Rb2Na3ReO6 (C2/m), Mg on Na's site, site 4h at 0 0.17 0.5, in the growth that favours it most / r2SCAN with HSE06 band edges (remark: further charges may be stable) / formation energy E_f of the defect with charge +1 for a Fermi level at the top of the valence band -1.68 eV / formation energy E_f of the defect with charge 0 for a Fermi level at the top of the valence band 0.84 eV
cuprite (cuprous oxide), O self-interstitial (Oᵢ) / r2SCAN with HSE06 band edges (remark: further charges may be stable) / Franck–Condon relaxation energy on hole trapping by the -1 charge state 0.05 eV / 300 K emission peak width (FWHM) for capture of a VBM hole by the -1 charge state 0.12 eV
rhombohedral Rb₃UNp₃S₈ (R3̄m) / r2SCAN+rVV10 / density of states effective mass for electrons 9.1 m0 / CB effective density of states at 300 K 6.9e+20 per cm³ / energy of the next same-spin conduction band above the lowest conduction band 0.16 eV / E_CBM(opposite spin) − E_CBM 0.99 eV / hole effective mass 1.3 m0 / DOS effective mass m*_DOS (holes) 1.8 m0
trigonal Ba₂NiFe₁₀Sn₂O₂₂ (P3̄m1), at T = 300 K / r2SCAN+U / phonon frequency at which cumulative κ_lat reaches 50% of the total 59 cm⁻¹ / phonon frequency at which cumulative κ_lat reaches 90% of the total 215 cm⁻¹
orthorhombic CaFeNb₂N₄ (Cmcm) / r²SCAN / mean net atomic charge of Ca from Bader analysis 1.48 e / mean net atomic charge of Fe from Bader analysis 0.92 e / mean net atomic charge of Nb from Bader analysis 2.09 e / mean net atomic charge of N from Bader analysis -1.65 e
tetragonal CBr₄ (carbon tetrabromide) (I4̄2m) / G0W0+BSE / E_B of the lowest-lying direct exciton 2.100 eV / E_X (lowest bright state) 5.317 eV / R(589 nm) 6.914 % / RI at 589 nm 1.714 [observed: CBr4 (monoclinic, C2/c): refractive index = 1.726 (at 589 nm, greatest principal value)]
monoclinic Cu₃Ag₂Au₄ (C2/m) / r²SCAN / number of electrons in occupied 3d states per Cu atom 9.8 / occupied Cu 3d band center relative to the Fermi level -2.43 eV / number of electrons in occupied 4d states per Ag atom 9.9 / occupied Ag 4d band center relative to the Fermi level -4.84 eV / number of electrons in occupied 5d states per Au atom 9.8 / occupied Au 5d band center relative to the Fermi level -4.62 eV
monoclinic Y₂MnFeO₆ (P2₁/c) / r2SCAN+U / energy above the convex hull 20 meV per atom / density ρ 5.65 g/cm3
triclinic Bi₃In₄S₁₀ (P1̄), vacant S site (Va_S), 2i site, fractional coordinates 0.37, 0.52, 0.9, growth regime where this defect forms most readily / r2SCAN with HSE06 band edges (remark: further charges may be stable) / formation energy E_f of the defect with charge -2 for a Fermi level at the top of the valence band 2.92 eV
monoclinic Cs₄Rb₃AgF₈ (C2/m) / r²SCAN / r2SCAN band gap without spin-orbit coupling 3.70 eV
AgZnAl (P3m1) / r²SCAN / EFG tensor eigenvalue V_zz for Al -0.77 ×10²¹ V/m² / electric field gradient asymmetry η at the aluminum nucleus 0.00 / magnitude of C_Q(Al) 2.74 MHz / maximum aluminum nuclear quadrupole resonance (NQR) frequency 0.822 MHz
orthorhombic Ga₃GeCN₃ (Pmn2₁), temperature: 300 / Boltzmann equation in r2SCAN / average κ_L at 300 K (BTE, r2SCAN) 125.51 W/(m K) / r2SCAN phonon thermal conductivity κ_ph in the direction of poorest heat conduction at 300 K 119.7 W/(m K) / κ_L,max/κ_L,min at 300 K (r2SCAN, BTE) 1.10 / r2SCAN Boltzmann-equation mean phonon linewidth relative to frequency at 300 K 0.27 % / relative coherence contribution to the lattice thermal conductivity at 300 K (BTE, r2SCAN) 0.18 %
tetragonal YbOSe (P4/nmm) / r²SCAN / Yb–O nearest-neighbor distance 2.22 Å / Yb–Se nearest-neighbor distance 2.81 Å
trigonal WMoTe₃Se (P3m1) / r2SCAN+rVV10 and r2SCAN (remark: signs depend on the cell's orientation) / piezoelectric coefficient d15 0.0 pC/N / piezoelectric coefficient d22 0.2 pC/N / piezoelectric coefficient d31 0.0 pC/N / piezoelectric coefficient d33 0.1 pC/N
monoclinic RbPb₂MoF₈ (P2/m) / HSE / maximum absolute local magnetic moment on Mo (atomic-sphere integration) 1.76 μB
monoclinic NiSe₂ (nickel diselenide) (C2/m) / r²SCAN / magnetization M 0.00 μB per atom
rhombohedral Cu₆Au₈Ga (R3̄) / r²SCAN / N(E_F) including spin-orbit coupling 0.29 per eV per atom
monoclinic MnInF₅ (C2/c) / r2SCAN+U / θ_CW -16 K
NH4TiOF3 (Pma2) / r2SCAN and r2SCAN+rVV10 / largest purely electronic Pockels coefficient r_el 1.18 pm/V
monoclinic FrWF₆ (C2/c) / r2SCAN+U / magnetization M 0.12 μB per atom
tetragonal Mg₅Pd₄Cu (P4/mmm) / r²SCAN / EFG tensor eigenvalue V_zz for Cu 0.03 ×10²¹ V/m²
orthorhombic Sr₂Ag₃In₂ (Cmcm) / r²SCAN / L* 81 / CIELAB a* -1 / CIELAB yellow-blue coordinate b* 2 / CIELAB chroma 2
rhombohedral Y₂Ir₂Zn₁₅ (R3̄m) / r²SCAN / optical absorption per unit volume of a small spherical particle in water between 400 and 700 nm 18 μm²/μm³ / optical absorption per unit volume of a small spherical particle in water between 700 and 1350 nm 3.4 μm²/μm³
monoclinic gallium oxide, Be-vacancy pair (Be_Ga–Va_Ga) / r²SCAN (remark: Be_Ga–v_Ga can rearrange into a lower defect; the host may rearrange around v_Ga(-2); v_Ga can rearrange into a lower defect) / pair binding energy (> 0 is attractive) for (Be_Ga–Va_Ga) (q = -3) formed from Be_Ga (q = -1) + Va_Ga (q = -2) -0.38 eV
monoclinic ZrSnO₄ (P2/c) / derived from HSE06, and from the study of self-trapping (r2SCAN, with the carrier's self-interaction removed), with any spin-orbit correction / computed conduction band minimum relative to the small hole polaron level, with any spin-orbit correction to E_g 3.33 eV
VCoSi/3C-SiC(110) interface / r²SCAN / interfacial energy 3.08 J/m^2
monoclinic B₂SbAs (Cm) / r²SCAN / average volume per atom 15.9 Å3/atom
monoclinic ordered Ba₂.₅Sr₂.₅In (C2/m) / r²SCAN / relative change in magnetic moment per unit volumetric strain, (dM/M)/(dV/V) 0.56 / bulk modulus 12.7 GPa
hexagonal PbTe (lead telluride) (P6₃/mmc), -1.6% uniaxial deformation along [112̄0] / GAM (remark: without LO-TO splitting) / highest-frequency Γ mode without LO–TO splitting 96 cm⁻¹ [observed: unstrained PbTe (rock salt, Fm-3m): highest zone-centre phonon = 18 cm⁻¹ (5 K, optical spectroscopy)]
orthorhombic Ca₂MgCu₂ (Immm) / r²SCAN / EFG tensor eigenvalue V_zz for Ca 0.79 ×10²¹ V/m² / electric field gradient asymmetry η at the calcium nucleus 0.02 / magnitude of C_Q(Ca) 0.782 MHz / maximum calcium nuclear quadrupole resonance (NQR) frequency 0.168 MHz / EFG tensor eigenvalue V_zz for Mg 1.65 ×10²¹ V/m² / electric field gradient asymmetry η at the magnesium nucleus 0.34
Cs2PdAt6 (Fm-3m) / r2SCAN+rVV10 / average interband ε₂ between 800 and 2500 nm 11
SnGeSi (C2/m) / GGA-PBEsol / lowest zone-centre optic mode frequency (negative when imaginary) 52.53 cm⁻¹